Calculated properties

formula, symmetry, case, experimental value, theory, remark, result
orthorhombic C₁₂H₈Cl₂N₄Ni, Fdd2, -, -, r2SCAN+rVV10, -, hole effective density of states (Nv) at room temperature 7.4e+20 cm^-3; valence-band separation Ev1 − Ev2 within the VBM spin channel 0.00 eV; depth of the opposite-spin valence-band top below the VBM 0.35 eV
triclinic C₁₃H₁₆N₄O₃, P-1, -, -, r2SCAN+rVV10 shifted to the HSE06 gap, -, refractive index at 589 nm in a direction 54° from the a axis 1.54; index of refraction at 589 nm for light polarized 43° from the c-axis 1.75; refractive index for 589 nm light polarised at an angle of 40° to the b-axis 1.85
orthorhombic SiP2, Pnma, -, -, r2SCAN+rVV10, -, magnetic moment 0.00 μB/atom
monoclinic InSiS₃, C2/m, "Cl atom occupying a S lattice site (Cl_S), site 4i at 0.31 0 0.11, in the growth that favours it most", -, r2SCAN+rVV10 with HSE06 band edges, further charges may be stable, E_form at the VBM (q = +1) -0.73 eV; E_form at the VBM (q = -1) 2.52 eV
tetragonal TiO₂, I4/mmm, -, "TiO2 (anatase, I41/amd): smallest direct gap 3.98 eV (experiment quoted from earlier work); TiO2 (phase not stated): band gap 3.2 eV", HSE06 hybrid DFT, -, calculated minimum direct band gap 3.85 eV; calculated E_gap with SO coupling 3.11 eV
Sr3PbF8, I4/mmm, -, -, r2SCAN meta-GGA, -, energy separation between the two highest valence bands 1.59 eV
rhombohedral TlBe₂(BO₃)F₂, R32, -, "volume 12.60 Å³/atom (293 K, diffraction)", r2SCAN meta-GGA, -, volume 12.4 Å³ per atom
monoclinic NaSiS₂, P2/m, "bands: hse06, direction: fastest, kelvin: 300, field: 100, length: 50", -, ensemble Monte Carlo (on r2SCAN's valleys corrected by HSE06), with couplings borrowed from higher states, drift velocity of electrons in an electric field of 100 kV/cm 1.06 10⁷ cm/s; mean electron energy ⟨E⟩ (F = 100 kV/cm) 0.053 eV; transient electron drift velocity averaged over the initial 50 nm at 100 kV/cm 1.018 10⁷ cm/s; electron mobility parallel to the electric field (Monte Carlo) 130 cm²/(V s)
cubic In₃S₄, Fd-3m, -, -, r2SCAN with the coupling to phonons, -, "γ (r2SCAN, with SOC correction if any) 12.93 mJ/(mol K²)"
tetragonal ZrOS, P4/nmm, -, -, GLLB-SC, -, calculated Eg (direct) 1.840 eV
monoclinic K₂Al₂P₂S, C2/m, -, -, PET-OMat-S (machine-learned potential), -, volume 25.0 Å³ per atom
CuFeAu2O6, C2/c, -, -, r2SCAN+U, -, largest on-site spin moment (sphere-integrated) 3.85 μB
orthorhombic Zr₃Ti₂Cu₃, Immm, -, -, r2SCAN meta-GGA, -, magnetic moment 0.06 μB/atom
orthorhombic Hf₂ZrTiO₈, Cmm2, -, -, DFT (PBEsol), -, calculated VBM–CBM gap 2.61 eV
NdScO₃(001) (Pnma)/SrHfO₃(001) (Pnma) junction, -, -, -, r2SCAN+rVV10 with HSE06 band edges, 4f levels left out, valence band lineup (NdScO₃ measured from SrHfO₃) 0.40 eV; conduction band lineup (NdScO₃ measured from SrHfO₃) 0.78 eV
A-type Y₂O₃, -, -, "Y2O3 (Ia-3): highest zone-centre phonon 592 cm⁻¹ (powder, Raman)", DFT-LDA, without LO-TO splitting, ω_max(Γ) 526 cm^-1
rhombohedral SmCoH₆, R-3m, -, -, r2SCAN shifted to the HSE06 gap, -, n∞ 2.44; optical permittivity ε_opt 5.97; index of refraction at 589 nm 2.56; optical birefringence (λ → ∞) 0.061; birefringence value (Δn) at λ = 589 nm 0.077; Abbe number 16
triclinic ZnInGaTe₃S, P1, -, -, r2SCAN+rVV10, -, calculated min. direct gap (incl. SOC) 1.35 eV
rhombohedral BiOF, R-3m, -, "BiOF (zavaritskite, P4/nmm): refractive index 2.213 (at 589 nm)", HSE06+BSE, -, binding energy of the lowest zero-momentum exciton 0.422 eV; BSE refractive index at 589 nm 2.341
triclinic Cs₄In₂S₅, P-1, -, -, r2SCAN+rVV10, -, CBM effective mass 0.39 m_0
rhombohedral HfZrVSe₆, R3, -, -, MACE-MPA-0 (machine-learned potential), doubtful: it includes the strain energy of another functional's geometry, formation energy -1.07 eV per atom
glassy GeSiAsSe (atomic ratio Ge:Si:As:Se = 9:29:27:35), -, -, -, r2SCAN+rVV10, a learned potential made the glass, high-frequency dielectric constant 8.00; static dielectric constant ε0 12.0
triclinic PtSe₂Br₆, P-1, -, -, r2SCAN+rVV10, -, effective hole mass 14° away from the [1−10] direction 0.58 m_0; effective hole mass 7° away from the [110] direction 7.8 m_0; hole mass 7° off the ab-plane normal 29 m_0
monoclinic YWO₄, P2₁/m, -, -, r2SCAN+U, -, density 6.85 g/cm3; decomposition energy (negative if stable) 95 meV atom⁻¹